With r²SCAN+rVV10 with HSE06 band edges, we obtain for vanadium replacing cadmium in Cd$_{3}$BeSe$_{4}$ (space group P$\bar{4}$3m) an emission bandwidth at 300 K for hole capture by a center of charge 0 of 0.37 eV.
With DFT-r2SCAN, we obtain for erbium oxyfluoride (space group R$\bar{3}$m) an O-site V$_{zz}$ of -0.56 ×10²¹ V/m², an oxygen electric field gradient (EFG) asymmetry parameter of 0.00, a magnitude of C$_{Q}$(O) of 0.345 MHz, a highest O NQR frequency of 0.104 MHz, a F-site V$_{zz}$ of 1.11 ×10²¹ V/m² and a fluorine electric field gradient (EFG) asymmetry parameter of 0.00.
Calculations on Ta$_{12}$NbO$_{33}$ (space group C2) with DFT-r2SCAN yield an electronic density of states at the Fermi level N(E$_{F}$) of 0.16 per eV per atom.
With DFT-r2SCAN, we obtain for Ca$_{3}$Mg$_{2}$Zn$_{7}$ (space group R$\bar{3}$m) a σ$_{abs}$/V for a small spherical nanoparticle in water at λ = 400–700 nm of 22 μm²/μm³ and a σ$_{abs}$/V for a small spherical nanoparticle in water at λ = 700–1350 nm of 3.2 μm²/μm³.
Calculations on NiAs-type ScTe (space group P63/mmc) (-2.4% uniaxial strain along [11-20]) with MS2 (remark: doubtful) yield a total energy per atom referenced to zero strain of 3.303 meV/atom.
Calculations on La$_{2}$TcO$_{5}$ (space group I4/m) with DFT-r2SCAN yield an electron band mass of 7.50 m₀.
With r²SCAN + spin-orbit coupling, we obtain for iridium trifluoride (space group R$\bar{3}$c) (remark: The undoped crystal's own electrons and holes change the coefficient by 10 μV/K or more up to 10¹⁸ per cm³ at 900 K, and the second set's often at heavier doping and lower temperature too. Those values hang on the gap, and on giving electrons and holes the same relaxation time. r2SCAN usually makes a gap too narrow. HSE06 gives these bands a gap of 3.11 eV) an intrinsic a-axis conductivity normalised by the relaxation time τ at 900 K of 0.0011 ×10¹⁸ per Ω m s and a conductivity-to-relaxation-time ratio (undoped, c direction, 900 K) of 0.0011 ×10¹⁸ per Ω m s.
With r²SCAN+rVV10, we obtain for Mg(ClO$_{3}$)$_{2}$·2H$_{2}$O (space group P2$_{1}$/c) (remark: without LO-TO splitting) a maximum zone-center phonon frequency (no LO-TO splitting) of 3630 cm^-1.
With DFT-r2SCAN, we obtain for BaNiZn$_{2}$ (space group Cmcm) an ε$_{2}$^inter(0.5 eV) of 63, an ε$_{2}$^inter(0.75 eV) of 39, an ε$_{2}$^inter(1 eV) of 32, an ε$_{2}$^inter(1.25 eV) of 23, an ε$_{2}$^inter(1.5 eV) of 17 and an ε$_{2}$^inter(2 eV) of 12.
Calculations on silica (space group C222$_{1}$) with DFT-r2SCAN yield a formation energy relative to the convex hull of 9 meV/atom, an E$_{coh}$ of 6.46 eV per atom and a density ρ of 2.24 g/cm³. In the lab, it shows a density of 2.26 g/cm³ (α-tridymite). In the lab, SiO2 (phase not stated) shows a cohesive energy of 424 kcal/mol.
With DFT-HSE06, we obtain for aluminum replacing magnesium (Al$_\text{Mg}$) in ordered Mg$_{0.75}$Cd$_{0.25}$Te (space group P$\bar{4}$3m) (remark: further charges may be stable) a (-1/+1) defect level above the top of the valence band of 2.65 eV and a (-1/+1) defect level below the bottom of the conduction band of 0.11 eV.
With DFT-r2SCAN, we obtain for Pd8Al2Se (space group C2/m) a plasma frequency ω$_{p}$ of 3.78 eV, a root mean square (RMS) electron velocity on the Fermi surface of 4.64 ×10⁵ m/s, a resistivity–mean free path product (ρλ) of 17.1 ×10⁻¹⁶ Ω m², a ħω_p,min of 3.09 eV, a largest intraband plasma frequency of 4.52 eV and a ρ × λ (best axis) of 12.8 ×10⁻¹⁶ Ω m².
Calculations on MoAlB4 (space group P6/mmm) with DFT-r2SCAN yield an average volume per atom of 8.6 Å^3/atom.
Calculations on K$_{2}$TlSmI$_{6}$ (space group R3) with r²SCAN+rVV10 (remark: 4f levels left out) yield a formation energy relative to the convex hull of 53 meV/atom, a density ρ of 4.28 g/cm³ and a formation energy with SOC of -1.416 eV per atom.
Calculations on O vacancy in Ba2Y(CO3)2F3 (space group Pbcn) (site 8d at 0.2 0.12 0.86) with r²SCAN with HSE06 band edges (remark: further charges may be stable) yield a number of unpaired electrons in the +2 charge state of 0.00, a number of unpaired electrons in the +1 charge state of 1, a number of unpaired electrons in the 0 charge state of 0.00, a number of unpaired electrons in the -1 charge state of 1 and a number of unpaired electrons in the -2 charge state of 0.00.
With DFT-r2SCAN, we obtain for La2Cu3Zn2 (space group Cmcm) an unscreened Drude plasma energy of 3.41 eV, a smallest principal value of unscreened ħω_p of 3.03 eV, a lowest bulk plasmon energy of 12.27 eV, a −Re(ε)/Im(ε) at a wavelength of 633 nm of 0.55, a total solar absorptance of an opaque surface of 34 % and a light transmittance τ$_{v}$ of a 10 nm layer of 29 %.
Calculations on KUSe$_{2}$Cl (space group P2$_{1}$/m) with r²SCAN+rVV10 yield a formation energy relative to the convex hull of 49 meV/atom, an E$_{coh}$ of 4.51 eV per atom, a density ρ of 4.96 g/cm³ and a formation energy with SOC of -1.775 eV per atom.
Calculations on L12 VCo$_{3}$ (+1% (111) biaxial strain) with PET-MAD-S 1.6 (machine-learned potential) yield an average volume per atom of 10.7 Å^3/atom. Experimentally, unstrained VCo3 (P6/mmm) has a volume of 11.21 Å³/atom (diffraction).
With r²SCAN+rVV10, we obtain for Bi$_{3}$AsSe$_{2}$ (space group C2/c) a ΔE$_{f}$ of -0.13 eV per atom.
Calculations on a R$\bar{3}$m RbHoO$_{2}$(10$\bar{1}$4)/Pn$\bar{3}$m Cu$_{2}$O(110) junction, lattice match 2 with r²SCAN+rVV10 yield a work of separation of 1.32 J/m^2, a smallest cross-interface atomic separation of 1.84 angstrom and an interface dipole Δ of -2.18 eV.
With DFT-HSE06, we obtain for Sr$_{2}$HgSb$_{2}$ (space group Cmc2$_{1}$) a computed minimum vertical gap between the valence and conduction bands of 0.64 eV, a computed E$_{gap}$ with SO coupling of 0.44 eV and a computed smallest direct gap including spin–orbit coupling (SOC) of 0.44 eV.
Calculations on Cs$_{2}$Zn$_{2}$BiP (space group P$\bar{6}$m2) with AM05 (remark: doubtful: it includes the strain energy of another functional's geometry) yield a ΔE$_{f}$ of -0.21 eV per atom.
Calculations on AgTaTeO6 (space group P-31c) with r²SCAN + spin-orbit coupling (remark: The undoped crystal's own electrons and holes change the coefficient by 10 μV/K or more up to 10¹⁹ per cm³ at 900 K, and the second set's often at heavier doping and lower temperature too. Those values, of which some even have their sign reversed, hang on the gap, and on giving electrons and holes the same relaxation time. r2SCAN usually makes a gap too narrow. HSE06 gives these bands a gap of 2.26 eV) yield an intrinsic Seebeck coefficient at 600 K with DOS scattering of -914 μV/K and an intrinsic Seebeck coefficient at 900 K with DOS scattering of -635 μV/K.
With r²SCAN+rVV10, we obtain for C$_{14}$H$_{15}$BrO$_{3}$ (space group P2$_{1}$) an energy spacing of the two uppermost valence bands of 0.00 eV.
Calculations on electrons in Ag2HgSiSe2S2 (space group C2) with HSE06 + spin-orbit coupling yield a maximum S²σ/τ at 300 K of 1.7 ×10¹⁰ W/(m K² s), a maximum S²σ/τ at 600 K of 6.4 ×10¹⁰ W/(m K² s) and a maximum S²σ/τ at 900 K of 16 ×10¹⁰ W/(m K² s).
Calculations on Dy$_{2}$Zn(SO$_{4}$)$_{2}$(TeO$_{3}$)$_{2}$ (space group P$\bar{1}$) with DFT-HSE06 yield an ion-clamped dielectric constant of 3.16, a refractive index of 1.78, a birefringence of 0.095, a sub-bandgap reflectance of 0.079 and an electronic dipole polarizability of 28.5 Å³ per formula unit.
With r²SCAN+U+rVV10, we obtain for Tl$_{2}$CuMnBr$_{5}$ (space group Cmc2$_{1}$) a ΔE to next VB (same spin) of 0.00 eV.
With DFT-r2SCAN, we obtain for Ti2Pd9Au (space group P4/mmm) a PDOS(E$_{F}$) of titanium 3d orbitals per eV per atom of Ti of 0.36, a PDOS(E$_{F}$) of palladium 4d orbitals per eV per atom of Pd of 0.42 and a PDOS(E$_{F}$) of gold 5d orbitals per eV per atom of Au of 0.20.
With DFT-r2SCAN, we obtain for W$_{3}$VN$_{4}$ (space group Pm) a ΔE$_{f}$ of -0.42 eV per atom.
Calculations on antimony replacing selenium (Sb$_\text{Se}$) in stannite-type copper zinc germanium selenide (substituted fraction x = 1/16) with N12 (remark: doubtful: it includes the strain energy of another functional's geometry) yield a substitution energy of 1.35 eV.
With r²SCAN with HSE06 band edges, we obtain for Si vacancy in Ca2GeSiN4 (space group I-4) a number of unpaired electrons in the +4 charge state of 0.00, a number of unpaired electrons in the +3 charge state of 1, a number of unpaired electrons in the +2 charge state of 0.00, a number of unpaired electrons in the +1 charge state of 1, a number of unpaired electrons in the 0 charge state of 0.00 and a number of unpaired electrons in the -1 charge state of 1.
Calculations on LaY$_{3}$In$_{2}$ (space group Pmc2$_{1}$) with DFT-r2SCAN yield a plasma frequency ω$_{p}$ of 1.97 eV, a root mean square (RMS) electron velocity on the Fermi surface of 2.44 ×10⁵ m/s, a resistivity–mean free path product (ρλ) of 33.7 ×10⁻¹⁶ Ω m², a ħω_p,min of 1.76 eV, a largest intraband plasma frequency of 2.26 eV and a ρ × λ (best axis) of 25.8 ×10⁻¹⁶ Ω m².